{"formula": "chromium gallium carbide", "sg": "P6₃/mmc, no. 194", "xc": "DFT (r2SCAN)", "remark": "metallic, and in good metals electrons carry most of the heat", "Pugh's ductility index (B/G)": 1.51, "longitudinal wave speed cL [km/s]": 6.43, "transverse speed of sound [km/s]": 3.81, "Debye-averaged speed of sound [km/s]": 4.22, "T_Debye [K]": 551, "minimum lattice thermal conductivity [W/m-K]": 1.5}
{"formula": "LaGaN", "sg": "R3̄m, no. 166", "xc": "DFT (r2SCAN)", "remark": "metallic, and in good metals electrons carry most of the heat", "Pugh's ductility index (B/G)": 1.83, "longitudinal wave speed cL [km/s]": 5.08, "transverse speed of sound [km/s]": 2.86, "Debye-averaged speed of sound [km/s]": 3.18, "T_Debye [K]": 353, "minimum lattice thermal conductivity [W/m-K]": 0.84}
{"formula": "Sr₅ZnGa₂", "sg": "I4/mcm, no. 140", "xc": "DFT (r2SCAN)", "remark": "metallic, and in good metals electrons carry most of the heat", "Pugh's ductility index (B/G)": 1.98, "longitudinal wave speed cL [km/s]": 3.26, "transverse speed of sound [km/s]": 1.79, "Debye-averaged speed of sound [km/s]": 2.00, "T_Debye [K]": 180, "minimum lattice thermal conductivity [W/m-K]": 0.35}
{"formula": "rhodium triarsenide", "sg": "Im3̄, no. 204", "xc": "DFT (r2SCAN)", "Pugh's ductility index (B/G)": 1.53, "longitudinal wave speed cL [km/s]": 5.82, "transverse speed of sound [km/s]": 3.44, "Debye-averaged speed of sound [km/s]": 3.81, "T_Debye [K]": 424, "minimum lattice thermal conductivity [W/m-K]": 0.99}
{"formula": "TiMnRh2", "sg": "Fm-3m", "xc": "DFT (r2SCAN)", "remark": "metallic, and in good metals electrons carry most of the heat", "Pugh's ductility index (B/G)": 2.34, "longitudinal wave speed cL [km/s]": 5.90, "transverse speed of sound [km/s]": 3.08, "Debye-averaged speed of sound [km/s]": 3.44, "T_Debye [K]": 422, "minimum lattice thermal conductivity [W/m-K]": 1.1}
{"formula": "RbAgSb₂S₄", "sg": "C2/c, no. 15", "xc": "r²SCAN+rVV10", "Pugh's ductility index (B/G)": 2.11, "longitudinal wave speed cL [km/s]": 2.86, "transverse speed of sound [km/s]": 1.54, "Debye-averaged speed of sound [km/s]": 1.72, "T_Debye [K]": 169, "minimum lattice thermal conductivity [W/m-K]": 0.36}
{"formula": "V₄InC₂S", "sg": "P6̄m2, no. 187", "xc": "DFT (r2SCAN)", "remark": "metallic, and in good metals electrons carry most of the heat", "Pugh's ductility index (B/G)": 1.57, "longitudinal wave speed cL [km/s]": 7.21, "transverse speed of sound [km/s]": 4.23, "Debye-averaged speed of sound [km/s]": 4.69, "T_Debye [K]": 607, "minimum lattice thermal conductivity [W/m-K]": 1.6}
{"formula": "arsenic monosulfide", "sg": "Pbcn, no. 60", "xc": "r²SCAN+rVV10", "Pugh's ductility index (B/G)": 1.52, "longitudinal wave speed cL [km/s]": 3.38, "transverse speed of sound [km/s]": 2.00, "Debye-averaged speed of sound [km/s]": 2.21, "T_Debye [K]": 234, "minimum lattice thermal conductivity [W/m-K]": 0.52}
{"formula": "Tl₂UF₆", "sg": "Immm, no. 71", "xc": "r²SCAN+U", "Pugh's ductility index (B/G)": 4.82, "longitudinal wave speed cL [km/s]": 2.72, "transverse speed of sound [km/s]": 1.10, "Debye-averaged speed of sound [km/s]": 1.24, "T_Debye [K]": 138, "minimum lattice thermal conductivity [W/m-K]": 0.38}
{"formula": "weberite lead antimonate", "sg": "Ima2, no. 46", "xc": "DFT (r2SCAN)", "Pugh's ductility index (B/G)": 1.74, "longitudinal wave speed cL [km/s]": 5.23, "transverse speed of sound [km/s]": 2.98, "Debye-averaged speed of sound [km/s]": 3.32, "T_Debye [K]": 409, "minimum lattice thermal conductivity [W/m-K]": 1.1}
{"formula": "C7H14BiNO2S2", "sg": "P21", "xc": "r²SCAN+rVV10", "Pugh's ductility index (B/G)": 2.02, "longitudinal wave speed cL [km/s]": 2.97, "transverse speed of sound [km/s]": 1.62, "Debye-averaged speed of sound [km/s]": 1.81, "T_Debye [K]": 249, "minimum lattice thermal conductivity [W/m-K]": 0.74}
{"formula": "Zr₃V₂Ge₃", "sg": "P6₃/mcm, no. 193", "xc": "DFT (r2SCAN)", "remark": "metallic, and in good metals electrons carry most of the heat", "Pugh's ductility index (B/G)": 1.59, "longitudinal wave speed cL [km/s]": 5.83, "transverse speed of sound [km/s]": 3.41, "Debye-averaged speed of sound [km/s]": 3.78, "T_Debye [K]": 434, "minimum lattice thermal conductivity [W/m-K]": 1.0}
{"formula": "FeRh₄CuAl₂", "sg": "P4/mmm, no. 123", "xc": "DFT (r2SCAN)", "remark": "metallic, and in good metals electrons carry most of the heat", "Pugh's ductility index (B/G)": 2.17, "longitudinal wave speed cL [km/s]": 6.12, "transverse speed of sound [km/s]": 3.27, "Debye-averaged speed of sound [km/s]": 3.66, "T_Debye [K]": 462, "minimum lattice thermal conductivity [W/m-K]": 1.3}
{"formula": "Rb₂Be(SO₄)₂·2H₂O", "sg": "P2₁/c, no. 14", "xc": "DFT (r2SCAN)", "Pugh's ductility index (B/G)": 2.15, "longitudinal wave speed cL [km/s]": 4.10, "transverse speed of sound [km/s]": 2.19, "Debye-averaged speed of sound [km/s]": 2.45, "T_Debye [K]": 309, "minimum lattice thermal conductivity [W/m-K]": 0.85}
{"formula": "TaNi3Pt4", "sg": "I4/mmm", "xc": "DFT (r2SCAN)", "remark": "metallic, and in good metals electrons carry most of the heat", "Pugh's ductility index (B/G)": 2.31, "longitudinal wave speed cL [km/s]": 4.69, "transverse speed of sound [km/s]": 2.46, "Debye-averaged speed of sound [km/s]": 2.75, "T_Debye [K]": 341, "minimum lattice thermal conductivity [W/m-K]": 0.93}
{"formula": "K₂MnTe₂", "sg": "Ibam, no. 72", "xc": "r²SCAN+rVV10", "Pugh's ductility index (B/G)": 2.45, "longitudinal wave speed cL [km/s]": 2.96, "transverse speed of sound [km/s]": 1.52, "Debye-averaged speed of sound [km/s]": 1.70, "T_Debye [K]": 154, "minimum lattice thermal conductivity [W/m-K]": 0.31}
{"formula": "ScZrB₄", "sg": "Immm, no. 71", "xc": "DFT (r2SCAN)", "remark": "metallic, and in good metals electrons carry most of the heat", "Pugh's ductility index (B/G)": 0.98, "longitudinal wave speed cL [km/s]": 10.3, "transverse speed of sound [km/s]": 6.79, "Debye-averaged speed of sound [km/s]": 7.44, "T_Debye [K]": 1022, "minimum lattice thermal conductivity [W/m-K]": 2.8}
{"formula": "YAu₃", "sg": "Pmmn, no. 59", "xc": "DFT (r2SCAN)", "remark": "metallic, and in good metals electrons carry most of the heat", "Pugh's ductility index (B/G)": 3.99, "longitudinal wave speed cL [km/s]": 3.24, "transverse speed of sound [km/s]": 1.40, "Debye-averaged speed of sound [km/s]": 1.58, "T_Debye [K]": 174, "minimum lattice thermal conductivity [W/m-K]": 0.46}
{"formula": "BaIn11Ga", "sg": "C2/m", "xc": "DFT (r2SCAN)", "remark": "metallic, and in good metals electrons carry most of the heat", "Pugh's ductility index (B/G)": 5.08, "longitudinal wave speed cL [km/s]": 2.66, "transverse speed of sound [km/s]": 1.05, "Debye-averaged speed of sound [km/s]": 1.19, "T_Debye [K]": 117, "minimum lattice thermal conductivity [W/m-K]": 0.29}
{"formula": "SrCd2P2", "sg": "P-3m1", "xc": "DFT (r2SCAN)", "Pugh's ductility index (B/G)": 1.59, "longitudinal wave speed cL [km/s]": 4.58, "transverse speed of sound [km/s]": 2.68, "Debye-averaged speed of sound [km/s]": 2.97, "T_Debye [K]": 307, "minimum lattice thermal conductivity [W/m-K]": 0.66}
{"formula": "Ti₃TaNb₄", "sg": "Immm, no. 71", "xc": "DFT (r2SCAN)", "remark": "metallic, and in good metals electrons carry most of the heat", "Pugh's ductility index (B/G)": 5.54, "longitudinal wave speed cL [km/s]": 4.73, "transverse speed of sound [km/s]": 1.80, "Debye-averaged speed of sound [km/s]": 2.04, "T_Debye [K]": 233, "minimum lattice thermal conductivity [W/m-K]": 0.68}
{"formula": "Ba2OTe", "sg": "P4/nmm", "xc": "r²SCAN+rVV10", "Pugh's ductility index (B/G)": 2.25, "longitudinal wave speed cL [km/s]": 3.44, "transverse speed of sound [km/s]": 1.82, "Debye-averaged speed of sound [km/s]": 2.03, "T_Debye [K]": 191, "minimum lattice thermal conductivity [W/m-K]": 0.39, "experimental value": "Debye temperature = 158 K (calorimetric, T^3 term of heat capacity)"}
{"formula": "In₂Nb₃S₆", "sg": "R32, no. 155", "xc": "r²SCAN+rVV10", "remark": "metallic, and in good metals electrons carry most of the heat", "Pugh's ductility index (B/G)": 1.26, "longitudinal wave speed cL [km/s]": 3.94, "transverse speed of sound [km/s]": 2.45, "Debye-averaged speed of sound [km/s]": 2.70, "T_Debye [K]": 289, "minimum lattice thermal conductivity [W/m-K]": 0.64}
{"formula": "Li2Sr4Al2Ta2ON8", "sg": "P21/c", "xc": "DFT (r2SCAN)", "Pugh's ductility index (B/G)": 1.67, "longitudinal wave speed cL [km/s]": 5.43, "transverse speed of sound [km/s]": 3.13, "Debye-averaged speed of sound [km/s]": 3.48, "T_Debye [K]": 421, "minimum lattice thermal conductivity [W/m-K]": 1.1}
{"formula": "gamma-GeSe", "sg": "P63mc", "xc": "r²SCAN+rVV10", "Pugh's ductility index (B/G)": 1.50, "longitudinal wave speed cL [km/s]": 3.45, "transverse speed of sound [km/s]": 2.05, "Debye-averaged speed of sound [km/s]": 2.27, "T_Debye [K]": 235, "minimum lattice thermal conductivity [W/m-K]": 0.51}
{"formula": "HfMn₂", "sg": "P6₃/mmc, no. 194", "xc": "DFT (r2SCAN)", "remark": "metallic, and in good metals electrons carry most of the heat", "Pugh's ductility index (B/G)": 1.02, "longitudinal wave speed cL [km/s]": 4.61, "transverse speed of sound [km/s]": 3.00, "Debye-averaged speed of sound [km/s]": 3.29, "T_Debye [K]": 390, "minimum lattice thermal conductivity [W/m-K]": 0.94}
{"formula": "C12H24Br2N6S3Zn", "sg": "R3", "xc": "r²SCAN+rVV10", "Pugh's ductility index (B/G)": 2.19, "longitudinal wave speed cL [km/s]": 3.69, "transverse speed of sound [km/s]": 1.96, "Debye-averaged speed of sound [km/s]": 2.19, "T_Debye [K]": 296, "minimum lattice thermal conductivity [W/m-K]": 0.87}
{"formula": "HgGaCl₃", "sg": "P2₁, no. 4", "xc": "r²SCAN+rVV10", "Pugh's ductility index (B/G)": 1.82, "longitudinal wave speed cL [km/s]": 2.36, "transverse speed of sound [km/s]": 1.33, "Debye-averaged speed of sound [km/s]": 1.48, "T_Debye [K]": 150, "minimum lattice thermal conductivity [W/m-K]": 0.32}
{"formula": "VSbF₅", "sg": "C2/c, no. 15", "xc": "r²SCAN+U", "Pugh's ductility index (B/G)": 2.75, "longitudinal wave speed cL [km/s]": 3.72, "transverse speed of sound [km/s]": 1.84, "Debye-averaged speed of sound [km/s]": 2.07, "T_Debye [K]": 248, "minimum lattice thermal conductivity [W/m-K]": 0.67}
{"formula": "gadolinium zirconate", "sg": "C2/m, no. 12", "xc": "DFT (r2SCAN)", "Pugh's ductility index (B/G)": 4.16, "longitudinal wave speed cL [km/s]": 5.01, "transverse speed of sound [km/s]": 2.14, "Debye-averaged speed of sound [km/s]": 2.41, "T_Debye [K]": 281, "minimum lattice thermal conductivity [W/m-K]": 0.79, "experimental value": "Gd2Zr2O7 (Fd-3m): Debye temperature = 513 K; Gd2Zr2O7 (alloy, Fm-3m): longitudinal speed of sound = 6.026 km/s (98.25% dense, ultrasonic reflection), transverse speed of sound = 3.371 km/s (98.25% dense, ultrasonic reflection), mean speed of sound = 3.752 km/s (98.25% dense, ultrasonic reflection)"}
{"formula": "Sc₅Zn₂Sn", "sg": "I4/mcm, no. 140", "xc": "DFT (r2SCAN)", "remark": "metallic, and in good metals electrons carry most of the heat", "Pugh's ductility index (B/G)": 1.59, "longitudinal wave speed cL [km/s]": 5.46, "transverse speed of sound [km/s]": 3.19, "Debye-averaged speed of sound [km/s]": 3.54, "T_Debye [K]": 380, "minimum lattice thermal conductivity [W/m-K]": 0.86}
{"formula": "niobium tetrabromide", "sg": "C2/m, no. 12", "xc": "r²SCAN+rVV10", "Pugh's ductility index (B/G)": 1.80, "longitudinal wave speed cL [km/s]": 2.61, "transverse speed of sound [km/s]": 1.47, "Debye-averaged speed of sound [km/s]": 1.64, "T_Debye [K]": 159, "minimum lattice thermal conductivity [W/m-K]": 0.33}